Calculated properties

monoclinic SnGeSiN₄ in Cm, no. 8
functional: r²SCAN
hole effective mass (harmonic mean over directions): 0.663 m₀

hexagonal Sr₃AsS₂ in P6̄2m, no. 189
functional: HSEsol
calculated lowest direct bandgap: 1.36 eV
calculated density: 3.98 g/cm3
formation energy with respect to competing phases: 131 meV per atom

hexagonal LaLuO₃ in P6̄m2, no. 187
functional: PBEsol
minimum optical phonon frequency ω_min at the Γ point (imaginary modes negative): 83.31 1/cm
average high-frequency dielectric constant: 3.737
average κL at 300 K: 11.19 W m-1 K-1
κL perpendicular to c at 300 K: 9.306 W m-1 K-1
c-axis component of the lattice thermal conductivity tensor at 300 K: 14.96 W m-1 K-1
mean κ_lat of the monoisotopic crystal at T = 300 K: 11.20 W m-1 K-1

scheelite-type HfSiO₄
functional: PBE
calculated density: 7.52 g/cm3
formation energy with respect to competing phases: 83 meV per atom
cohesive energy of the solid: 6.97 eV/atom
lab value: density 7.76 g/cm³ (scheelite type)

orthorhombic Zn(OH)₂ in Pmn2₁, no. 31
functional: r²SCAN
volume: 8.7 A^3/atom
lab value: Zn(OH)2 (P212121): volume 10.66 Å³/atom (120 K, diffraction)

ErCd2In in Cmcm
functional: r²SCAN
volume: 23.1 A^3/atom

GeSi4C4Sn in P3m1, -1% biaxial strain in the (10-10) plane
functional: PBEsol
density of states N(E) averaged over approximately EF ± 0.2 eV: 0.138 states/eV per atom
E(ε) − E(0): 2.611 meV per atom
mean in-plane stress (negative in compression): -3.172 GPa

fcc NbH₂, +2.4% axial strain along [001] at fixed cross-section
functional: PBEsol
minimum optical phonon frequency ω_min at the Γ point (imaginary modes negative): 1074 1/cm
phonon resistivity ρph perpendicular to c at T = 300 K: 13.04 μΩ-cm
phonon-limited resistivity along the c axis at 300 K: 11.54 μΩ-cm
dimensionless electron–phonon coupling λel-ph: 0.409
300 K electron mean free path: 6.949 nm

orthorhombic LuRhIn in Pnma, no. 62
functional: PBE
ΔEf: -0.71 eV/atom

Bi2O2Te in P-3m1
functional: HSE06
calculated lowest direct bandgap: 1.81 eV

Co3(PO4)2(OH)2 in P-1
functional: r²SCAN+U
ΔEf: -1.75 eV/atom

trigonal ZrSiC₂ in P3m1, no. 156, (0001)-plane biaxial strain: -4.5%, cell clamped out of plane
functional: PBE0
calculated Eg: 1.47 eV

zinc-blende GaSb, under biaxial strain of -1% in the (110) plane
functional: PET-MAD-S 1.6 (machine-learned potential)
E(ε) − E(0): 1.863 meV per atom
mean in-plane stress (negative in compression): -1.058 GPa

cubic KYPb in F4̄3m, no. 216
functional: HSE06
volume: 38.6 A^3/atom

InAlN2 in R3m, +3% biaxial strain in the (0001) plane, other dimensions held
functional: revPBE+D3(BJ)
hole effective mass (harmonic mean over directions): 0.319 m₀

orthorhombic CrTiN₂ in Imm2, no. 44
functional: PBE
calculated density: 6.00 g/cm3
formation energy with respect to competing phases: 73 meV per atom
cohesive energy of the solid: 6.03 eV/atom
D(EF): 0.12 per eV per atom

orthorhombic La₄PtZn in Pmn2₁, no. 31
functional: r²SCAN
Allen-Dynes logarithmic average frequency ωln calculated with the r2SCAN functional: 6.2 meV
clean-limit London penetration depth (r2SCAN): 114 nm
r2SCAN superconducting coherence length in the clean limit: 32 nm
Fermi-surface variation of the superconducting energy gap Δ calculated with r2SCAN: 14 %
r2SCAN-calculated λ × mean-squared phonon energy: 66 meV²

2H delafossite CuCoO₂
functional: HSE06
calculated Eg: 2.45 eV

hexagonal SrSi₂ in P6/mmm, no. 191
functional: RPBE
calculated Eg: 0.00 eV
lab value: SrSi2 (SrSi2 type, P4332): band gap 0.04 eV (thermal gap from carrier density at 180-300 K, Hall carrier density)

rhombohedral BeB₂O₄ in R3̄, no. 148
functional: r²SCAN
calculated density: 3.16 g/cm3
formation energy with respect to competing phases: -25 meV per atom
cohesive energy of the solid: 6.64 eV/atom

TlI3 in Pnma
functional: HSE06
calculated Eg: 2.21 eV

cubic RuNiAl₂ in Fm3̄m, no. 225
functional: r²SCAN
volume: 12.5 A^3/atom

cubic YMgPd₂ in Fm3̄m, no. 225
functional: r²SCAN
magnetic moment per atom: 0.00 μB per atom

4H-Ge in P63/mmc, (0001) surface, 13.2 Å film, hydrogen-capped
functional: HSE06
calculated Eg: 0.95 eV